Calculated properties

YNiSb in F-43m by r²SCAN+D4 -> mean atomic volume 20.9 Å³/atom; vs experimental value: volume 20.96 Å³/atom (diffraction)
YFeAlSi2 in P3m1 by DFT (r2SCAN) -> ΔHf -0.32 eV per atom
amorphous Sr20Ti20O60 (at.%), F atom occupying an O site by hybrid DFT (HSE06) (remark: this method failed its lab check; a learned potential made the glass; the carrier often lies away from the defect) -> site-to-site standard deviation of the ε(0/-1) transition level relative to the valence band maximum 0.17 eV, site-to-site standard deviation of the ε(+1/-1) transition level relative to the valence band maximum 0.08 eV
SiBr4 in P21/c by r²SCAN+rVV10 -> electron occupation of the 3p subshell per silicon atom 2.1, electron occupation of the 4p subshell per bromine atom 5.3, bromine 4p band centre (filled states only, valence band top at zero) -1.51 eV
FrAuBr2Cl in I4/mmm by r²SCAN+rVV10 -> EFG Vzz (Cl) 19.6 ×10²¹ V/m², EFG asymmetry parameter η at the Cl site 0.00, magnitude of the Cl quadrupole coupling constant 38.8 MHz, highest nuclear quadrupole resonance frequency of chlorine 19.4 MHz
SiO2 in P21/c, (100)-plane biaxial strain: -1.5% by DFT (r2SCAN) -> effective mass of electrons 0.56 m_e; vs experimental value: SiO2 (amorphous): electron mass 0.5 m_e (film, tunnelling effective mass, thermally grown thin oxide, Fowler-Nordheim tunnelling)
Y2CuSe in Cmcm by DFT (r2SCAN) -> bulk modulus B0 77 GPa
Rb2Ag(SCN)3 in P21/c, (010) surface, ending in Rb over N by DFT (r2SCAN) -> direction-averaged surface stress (tensile positive) -0.1 N/m
X1-Lu2SiO5, hole transport by r²SCAN+SOC (remark: The holes are so heavy that they may hop rather than move in bands, which the calculation assumes) -> Seebeck coefficient (1e+18 cm⁻³ doping, 600 K) 784 μV K⁻¹, Seebeck coefficient (1e+19 cm⁻³ doping, 600 K) 586 μV K⁻¹, Seebeck coefficient (1e+20 cm⁻³ doping, 600 K) 387 μV K⁻¹, Seebeck coefficient (1e+21 cm⁻³ doping, 600 K) 188 μV K⁻¹
Sc3HfZr in C2/m by DFT (r2SCAN) -> colour parameter L* 79, color coordinate a* 0.00, CIE 1976 b* coordinate 1, CIELAB chroma 1
Sc4Ni2CuGa in R-3m by DFT (r2SCAN) -> colour parameter L* 67, color coordinate a* -1, CIE 1976 b* coordinate -10, CIELAB chroma 10
NaIrS2 in P-3m1 by MACE-MPA-0+D3(BJ) (machine-learned potential) -> bulk modulus B0 61 GPa
Sc2HfFe9 in R-3m by DFT (r2SCAN) -> m(Sc) -0.64 μ_B, m(Hf) -0.59 μ_B
In6WO12 in R-3, (10-11) face, InO2-terminated, with In beneath by DFT (r2SCAN) -> ESS − EV (filled surface states) 0.58 eV, direction-averaged surface stress (tensile positive) -1.1 N/m
RbNaS in P4/nmm, CB electrons by HSE06+SOC -> Seebeck coefficient (1e+18 cm⁻³ doping, 900 K) -481 μV K⁻¹, Seebeck coefficient (1e+19 cm⁻³ doping, 900 K) -286 μV K⁻¹, Seebeck coefficient (1e+20 cm⁻³ doping, 900 K) -116 μV K⁻¹
Ba3CuAu3 in Imm2 by DFT (r2SCAN) -> EFG Vzz (Cu) 5.48 ×10²¹ V/m², EFG asymmetry parameter η at the Cu site 0.05, magnitude of the Cu quadrupole coupling constant 29.1 MHz, highest nuclear quadrupole resonance frequency of copper 14.6 MHz
LaRh2B2O in I4/mmm by hybrid DFT (HSE06) -> min. optical phonon freq. at Γ (imag. as negative) 115.7 1/cm
Sr4CeHfO8 in P2/m by DFT (r2SCAN) -> dNN(Hf–O) 2.05 angstrom, dNN(Ce–O) 2.21 angstrom, dNN(Sr–O) 2.49 angstrom
Rh2In3 in P-3m1 by DFT (r2SCAN) -> reflectance at 450 nm 39 %, reflectance at 550 nm 49 %, reflectance at 633 nm 58 %, reflectance at 650 nm 59 %
Mg4Sn2Bi in P21/m by DFT (r2SCAN) -> σ_abs/V for a small spherical nanoparticle in water at λ = 400–700 nm 11 μm²/μm³, σ_abs/V for a small spherical nanoparticle in water at λ = 700–1350 nm 3.7 μm²/μm³
Ba2GaSiP in P21/m by r²SCAN+rVV10 -> dNN(Ga–P) 2.29 angstrom, dNN(Ga–Si) 2.50 angstrom, dNN(Ba–P) 3.07 angstrom
NaPr2OsO6 in P21/c by DFT (r2SCAN) -> root-mean-square displacement of Na along one axis at 298 K 0.086 angstrom, root-mean-square displacement of Pr along one axis at 298 K 0.074 angstrom, root-mean-square displacement of Os along one axis at 298 K 0.059 angstrom, root-mean-square displacement of O along one axis at 298 K 0.086 angstrom
La4Se3 in R-3m by r²SCAN+rVV10 -> σ_abs/V for a small spherical nanoparticle in water at λ = 400–700 nm 33 μm²/μm³, σ_abs/V for a small spherical nanoparticle in water at λ = 700–1350 nm 12 μm²/μm³
Li4Ca2MgSi2N6 in C2/m, CB electrons by HSE06+SOC -> Seebeck coefficient (1e+18 cm⁻³ doping, 600 K) -611 μV K⁻¹, Seebeck coefficient (1e+19 cm⁻³ doping, 600 K) -414 μV K⁻¹, Seebeck coefficient (1e+20 cm⁻³ doping, 600 K) -227 μV K⁻¹, Seebeck coefficient (1e+21 cm⁻³ doping, 600 K) -107 μV K⁻¹